Formula	Space group	Case	Method	Remark	Result	lab value
Mn(OH)₃	No. 9	double counting: following, kelvin: 600	PBEsol+DMFT at 600 K, paramagnetic	-	energy gap from paramagnetic DMFT 1.7 eV; largest PM-state long-lived site magnetic moment along one axis calculated with DMFT 3.9 Bohr magnetons; largest equal-time local moment ⟨m_z²⟩^(1/2) from dynamical mean-field theory (DMFT) 4.00 Bohr magnetons	-
Y₃PbC	No. 221	-	LDA	-	DOS within ~0.2 eV of EF 0.425 states/eV per atom	-
NaCl-type CaSe	-	-	LDA	without LO-TO splitting	top zone-centre optical mode 192 cm⁻¹	highest zone-centre phonon = 168 cm⁻¹ (single crystal, infrared reflection)
Zr₄Al₂CN	No. 162	-	BLYP	doubtful: it includes the strain energy of another functional's geometry	total-energy difference E − E(ordered P3̄m1) -15.72 meV atom⁻¹	-
EuIn₂As₂	No. 194	-	r2SCAN+rVV10	the magnetic order is undecided	maximum local magnetic moment 6.85 Bohr magnetons; magnetisation μ0M 0.60 T; magnitude of the spin polarisation P at the Fermi energy 85 %; energy change from FM to the most stable non-FM ordering 1 meV per magnetic atom	saturation moment per atom = 1.38 μB (single crystal, in a saturating field, 2 K, magnetization isotherm)
PbAl2S4	I-4	-	HSE06	-	calculated minimum vertical gap between the valence and conduction bands 3.17 eV	-
fcc Sn	-	-	PBEsol	-	volumetric mass density 7.410 g/cm³; average nearest-neighbour interatomic distance 3.351 angstrom; a 4.739 angstrom; minimum Sn–neighbor distance d_min 3.351 angstrom	Sn (white tin (tetragonal), I41/amd): density = 7.31 g/cm³
Ta₂Re₃	No. 166	-	r²SCAN	-	min. optical phonon freq. at Γ (imag. as negative) 143.7 cm⁻¹	-